Simulation summary

formula, symmetry, case, functional, remark, result, expt.
monoclinic NbAs₂ (201̄)/orthorhombic Ba₂ZnAs₂ (010) interface, -, -, r2SCAN+rVV10 with HSE06 band edges, this method failed a lab check: a barrier's change between two metals on one substrate, n-type SBH 0.788 eV; p-type SBH 0.328 eV, -
AgIn₄Sn₄, I4̄2m, -, r2SCAN, -, 5s orbital population per Sn atom (occupied states) 1.5; normalized first moment of the occupied Sn 5s projected density of states about E_F -6.99 eV; 5p orbital population per Sn atom (occupied states) 2.5; normalized first moment of the occupied Sn 5p projected density of states about E_F -2.69 eV, -
A-Nd₂O₃ (011̄1)/zircon-type ZrSiO₄ (100) junction, -, -, r2SCAN+rVV10 with HSE06 band edges, 4f levels left out, valence band offset of the film with respect to the substrate 1.78 eV; conduction band offset of the film with respect to the substrate 0.565 eV, -
TlSr₂YCl₈, P2/m, -, HSE06, -, "calculated minimum direct energy gap 5.14 eV; calculated band-gap energy (incl. SOC) 4.98 eV; calculated direct gap E_g,dir with spin-orbit coupling included 4.98 eV", -
Na₃Cr₃GeO₈, R3̄m, -, r2SCAN+U, -, m*_DOS (electrons) 2.6 m₀; effective density of states for electrons at T = 300 K 1.1e+20 cm⁻³; E(next same-spin CB) − E(lowest CB) 0.03 eV; hole eff. mass 5.5 m₀; density of states effective mass of holes 6.7 m₀; effective valence band density of states (300 K) 4.4e+20 cm⁻³, -
ordered Sc₀.₅Al₀.₅N, I4₁/amd, ε_biax = -1.5% in the (110) plane, r2SCAN, -, calculated bandgap 1.3 eV, -
Cd(0001) on ZrO2(101) (tetragonal zirconia structure), -, -, r2SCAN+rVV10 with HSE06 band edges, -, n-type SBH 1.14 eV, -
EuAu₃, Cmcm, -, r2SCAN, -, formation energy per atom -0.7 eV atom⁻¹, -
CdSnSe2, P4/mmm, -, PBEsol, without LO-TO splitting, highest-frequency Γ mode without LO–TO splitting 130 cm^-1, -
HgCdP4, P21/c, -, HSE06, -, calculated minimum direct energy gap 1.03 eV; calculated band-gap energy (incl. SOC) 1.04 eV, -
SnS, P1̄, -, r2SCAN and r2SCAN+rVV10, -, high-frequency dielectric constant 12.6; ionic permittivity 40.8; RI 3.55; n_max − n_min 0.412; R (below E_g) 0.314; optical polarizability 9.39 Å³ per formula unit, "SnS (Pnma): electronic permittivity = 14 (single crystal, along c, 300 K, oscillator fit to polarised far-infrared reflectivity); SnS (orthorhombic): refractive index = 3.6 (single crystal, infrared, extrapolated to zero wavelength, excluding lattice and free-carrier parts, infrared reflection)"
KSbSe₂, P1̄, -, r2SCAN+rVV10, -, calculated bandgap 1.6 eV, -
RbScZnBr₆, P312, -, r2SCAN, -, atomic volume 35 Å³ per atom, -
Ag₆InGa₁₂, R3̄m, -, r2SCAN, -, R at λ = 450 nm 80 %; R at λ = 550 nm 81 %; R at λ = 633 nm 81 %; R at λ = 650 nm 81 %, -
3C-SiC channel with an Al₂Zr₂O₇ dielectric, -, -, r2SCAN, a learned potential made the glass; this method failed its lab check, density of the insulating layer 4.207 g/cm^3; relative permittivity of the insulating film at optical frequencies 3.596, -
K₃La₂V₃O₁₂, C2/c, -, evGW0 from r2SCAN, -, minimum direct band gap (evGW0) 6.79 eV, -
K2TlGeBr5, Cmc21, -, r2SCAN+rVV10, -, calculated minimum direct energy gap 1.88 eV; calculated band-gap energy (incl. SOC) 1.83 eV, -
Cr₂O(PO₄), C2/c, -, Boltzmann equation in r2SCAN+U, -, "relative contribution of phonon coherences to the lattice thermal conductivity at 300 K (BTE, r2SCAN+U) 7.00 %; average frequency-normalised phonon broadening at 300 K from r2SCAN+U Boltzmann transport calculations 1.80 %", -
CrFe₃Pd₆, P2₁/m, -, r2SCAN, -, mean Bader effective charge Q_B of Cr 0.85 e; mean Bader effective charge Q_B of Fe 0.69 e; mean Bader effective charge Q_B of Pd -0.48 e, -
Cu₂ZnSiSe₂S₂, C2, -, r2SCAN, -, B_0 80 GPa, -
AgAlSeS, Cc, "strontium substituting for silver (Sr_{Ag}), at the defect's most favorable μ limit", r2SCAN with HSE06 band edges, -, energy of formation for net charge +1 with the electron chemical potential at the VBM 0.20 eV; energy of formation for net charge 0 with the electron chemical potential at the VBM 2.84 eV; energy of formation for net charge -1 with the electron chemical potential at the VBM 5.90 eV, -
Ba₈Au₂P, C2/m, -, r2SCAN, -, Fermi-level density of states 0.69 per eV per atom, -
Ba₂LaIrO₆, P4₂/m, -, r2SCAN, -, closest Ir–O contact distance 1.92 Å; closest La–O contact distance 2.32 Å; closest Ba–O contact distance 2.84 Å, -
Pnma SrCO3(100) on R-3c Cr2O3(0001), -, -, r2SCAN+rVV10, -, work of separation W_sep 1.08 J m⁻²; minimum atom–atom distance between film and substrate 2.11 Å; potential step due to the interface dipole -0.22 eV, -
ZnSn0.875Si0.125P2, I-42d, random alloy, HSE06, -, "E_c(k ≈ (0.07, 0, 1)) − E_VBM 1.95 eV; E_g to the CB edge at the BZ-boundary k-point (0.5, 0.5, 0) 1.98 eV", -
SrCaAu2As2, P-6m2, (0001) surface, r2SCAN+rVV10, -, surface formation energy 1.1 J m⁻², -
LaYRu, P21/c, -, r2SCAN, -, mean Bader effective charge Q_B of La 1.02 e; mean Bader effective charge Q_B of Y 1.32 e; mean Bader effective charge Q_B of Ru -2.34 e, -
Na₂UO₄, Pbam, "[100], [010] shear strain component = +4.5%", PET-OMat-S (machine-learned potential), -, energy relative to the unstrained structure 2.406 meV atom⁻¹; shear stress τ 1.203 GPa, -
Ni4RhBe4Si, P4/m, "(121) surface, no spin", r2SCAN, -, vacuum work function 5.1 eV, -
Nd₆Zn₅, Immm, -, r2SCAN, 4f moments left out, net magnetic moment μ 0.0 μB per atom, -
K₂ZnGe₂O₆, C222₁, -, r2SCAN, -, formation energy relative to the convex hull 0.0 meV atom⁻¹; E_coh 4.45 eV atom⁻¹; density ρ 3.78 g/cm^3, -
CaGe(PO₄)₂(311) surface, C2/c, "outermost layer O, subsurface half a plane of O and O", r2SCAN, -, calculated E_g(surface) 4.35 eV, -